LiIO3 (P63, along c) by measurement -> static permittivity 6.4
BiSbO4 (C2/c, powder) by measurement -> static permittivity 20.1